Calculated properties

[r2SCAN meta-GGA] Fe3Au4 in I4/mmm: formation energy per atom = 0.06 eV atom⁻¹
[HSE06+D3] ordered MoS0.5SeTe0.5 in Pm, -1% isotropic strain within the (001) plane: cell length a = 5.617 Å, unit cell dimension b = 3.252 Å, unit cell dimension c = 6.916 Å, D_calc = 6.908 g cm⁻³, mean nearest-neighbour (NN) spacing = 2.471 Å, minimum distance from Se to its nearest neighbors = 2.500 Å
[Stillinger-Weber (force field)] ordered Zn0.5Hg0.5S0.5Se0.5 in P3m1, -3% isotropic strain within the (10-10) plane (remark: without LO-TO splitting): highest Γ-point phonon frequency = 421 cm⁻¹
[r2SCAN+rVV10] La4GeTe2Se in P2/m: calculated E_gap = 0.00 eV
[r2SCAN meta-GGA] Cu2Cr3HfS8 in Pmna: shear modulus G = 40.1 GPa, Young's modulus of elasticity = 105 GPa, Poisson ratio (ν) = 0.31, D_calc = 4.78 g cm⁻³, K = 92.9 GPa, A^U = 0.04
[r2SCAN meta-GGA] Sr2ScPt7P3 in I-4m2: principal component of the electric field gradient at the strontium site = 1.74 ×10²¹ V/m², ηQ(Sr) = 0.84, absolute value of eQV_zz/h at the strontium nucleus = 12.9 MHz, position of the highest-frequency peak in the strontium NQR spectrum = 2.02 MHz, principal component of the electric field gradient at the scandium site = -0.17 ×10²¹ V/m², ηQ(Sc) = 0.00
[r2SCAN meta-GGA] LaMgAl11O19 in P63mc: maximum longitudinal piezoelectric modulus e = 0.69 C/m², largest longitudinal piezoelectric modulus d = 2.5 pC/N, highest shear-mode piezoelectric charge coefficient = 2.5 pC/N, hydrostatic charge coefficient dh (absolute value) = 1.4 pC/N, largest longitudinal open-circuit electric field per unit uniaxial stress = 23.1 mV m/N, max. coupling kt² = 1.4 %
[HSE06 with spin–orbit coupling] Ba5As2OS in Cmc2_1: Seebeck coefficient α at 600 K without doping = -96 μV/K, Seebeck coefficient α at 900 K without doping = -142 μV/K
[r2SCAN meta-GGA] Ti3PtO in I4/mcm: local magnetic moment on Pt = 0.05 μB
[r2SCAN+U] MnFeP4O12 in C2/c: Pugh's ductility index (B/G) = 1.92, speed of sound (longitudinal) = 5.76 km s⁻¹, transverse speed of sound = 3.19 km s⁻¹, Debye velocity = 3.56 km s⁻¹, Debye temperature TD = 458 K, κ_min = 1.3 W/(m K)
[r2SCAN meta-GGA] LaCuSnS3 in Pnma: Sn 5s-band center vs. VBM (occupied states) = -5.81 eV, Sn 5p orbital occupancy per atom = 1.5, S 3p orbital occupancy per atom = 4.8, S 3p-band center vs. VBM (occupied states) = -3.18 eV
[r2SCAN meta-GGA] Nb2CrFe in P4/mmm: principal component of the electric field gradient at the niobium site = -0.49 ×10²¹ V/m², ηQ(Nb) = 0.28, absolute value of eQV_zz/h at the niobium nucleus = 3.78 MHz, position of the highest-frequency peak in the niobium NQR spectrum = 0.626 MHz, principal component of the electric field gradient at the chromium site = -1.97 ×10²¹ V/m², ηQ(Cr) = 0.00
[HSE06 hybrid DFT] Pd(IO3)2 in Pbca: formation energy per atom = -0.24 eV atom⁻¹
[PET-MAD-S 1.6 (machine-learned potential)] ordered In0.4Ga0.2Al0.4P in R3m: elastic stiffness c44 = 34.70 GPa, ν_VRH = 0.272, empirically predicted hardness HV = 5.893 GPa, vL (polycrystal) = 5.765 km s⁻¹, polycrystalline shear wave velocity = 3.225 km s⁻¹, ΘD (elastic) = 378.6 K
[r2SCAN meta-GGA] Ca4LuO(BO3)3 in Cm: Frohlich constant for electrons = 2.84, binding energy of the electron polaron = 180 meV, polaron-renormalized electron effective mass = 1.1 m_0, mean LO phonon frequency ωLO = 61 meV
[DFT (PBEsol)] IrAlF6 in R-3: average volume per atom = 11.4 Å³ per atom
[r2SCAN with HSE06 band edges] ordered Hf0.5Zr0.5O2 in Cmmm, V_Hf: unpaired-spin count for q = +1 = 1, unpaired-spin count for q = 0 = 2, unpaired-spin count for q = -1 = 1, unpaired-spin count for q = -2 = 0.00, unpaired-spin count for q = -4 = 0.00
[G0W0 from r2SCAN] ZnIn2GeN4 in I-42m: calculated G0W0 band gap = 1.52 eV
[r2SCAN+rVV10] Na4Y3PaSe8 in R-3m: mean Bader charge on sodium atoms = 0.86 e, mean Bader charge on yttrium atoms = 1.93 e, mean Bader charge on protactinium atoms = 1.99 e, mean Bader charge on selenium atoms = -1.40 e
[HSE12] Co in Cmcm, FM state: magnetization M = 1.99 μ_B/atom; vs observed: Co (P63/mmc): saturation moment per atom = 1.7 μB (bulk)
[r2SCAN meta-GGA] SrMnCuAs2 in I-4m2: unscreened plasma frequency = 3.28 eV, rms Fermi velocity ⟨v_F²⟩^(1/2) = 6.17 ×10⁵ m/s, ρ·λ = 28.9 ×10⁻¹⁶ Ω m², plasma frequency along the direction where it is lowest = 2.97 eV, plasma frequency along the direction where it is highest = 3.42 eV, ρλ product along the best axis = 26.3 ×10⁻¹⁶ Ω m²
[r2SCAN meta-GGA] Mo4N3 in Imm2, O_i: change in total cell magnetisation on addition of one oxygen atom = 0.00 μB
[r2SCAN meta-GGA] Fe2C in Pbcn: net magnetization = 1.61 T, P(EF) = -71 %; vs observed: Fe2C (χ, C2/c): saturation moment per atom = 1.17 μB
[rVV10] TiMnSe4 in C2/m: K0 = 34 GPa
[HSEsol] TaPt2Ag in I4/mmm (remark: without LO-TO splitting): highest Γ-point phonon frequency = 196 cm⁻¹
[Boltzmann equation in r2SCAN+rVV10] Ga4SnSb2Te in I-42m: relative coherence contribution to the lattice thermal conductivity at room temperature (BTE, r2SCAN) = 1.05 %, anisotropy factor κ_lat(max)/κ_lat(min) at room temperature from the BTE with the r2SCAN meta-GGA = 1.11, worst-direction phonon thermal conductivity kph at room temperature (Boltzmann transport, r2SCAN) = 13.29 W/(m K), ⟨Γ/ω⟩ (phonon BTE, r2SCAN, 300 K) = 0.75 %, average κL at room temperature (BTE, r2SCAN) = 14.30 W/(m K)
[r2SCAN+rVV10] Ba5InI4 in I4/m: ε″ (interband, 0.5 eV) = 25, ε″ (interband, 0.75 eV) = 16, ε″ (interband, 1 eV) = 12, ε″ (interband, 1.25 eV) = 8.9, ε″ (interband, 1.5 eV) = 6.3, ε″ (interband, 2 eV) = 5.1
[r2SCAN and HSE06] Gd2CuO4 in Cmce: clamped-ion dielectric permittivity ε(∞) = 4.66, ionic dielectric constant = 11.4, refractive index = 2.16, refractive index anisotropy (Δn) = 0.257, optical reflectivity at photon energies below Eg = 0.135, electronic polarizability αe = 11.8 Å³ per formula unit; vs observed: Gd2CuO4 (I4/mmm): electronic permittivity = 5.9 (single crystal, in the basal plane, 300 K, infrared reflectance)
[HSE06 hybrid DFT] YIr2P2 in P4/nmm (remark: doubtful: it includes the strain energy of another functional's geometry): formation energy per atom = -1.20 eV atom⁻¹
[r2SCAN meta-GGA] TaVRh in P4mm: PDOS(EF) of tantalum 5d orbitals per eV per atom of Ta = 0.56, PDOS(EF) of vanadium 3d orbitals per eV per atom of V = 0.79, PDOS(EF) of rhodium 4d orbitals per eV per atom of Rh = 0.29
[HSE06 hybrid DFT] Na2PtC2 in P-3m1: calculated smallest direct gap = 1.00 eV
[r2SCAN shifted to the HSE06 gap] RbNa2ZrF8 in P2/m: optical absorption edge at 1 μm⁻¹ (direct transitions only) = 4.55 eV, calculated onset–gap separation (E_onset − E_gap) = 0.02 eV, optical absorption edge at 10 μm⁻¹ (direct transitions only) = 4.88 eV, absorption coefficient at 589 nm from direct transitions = 0.00 per μm, ideal solar cell efficiency η (thickness L = 0.5 μm, direct absorption) = 0.0 %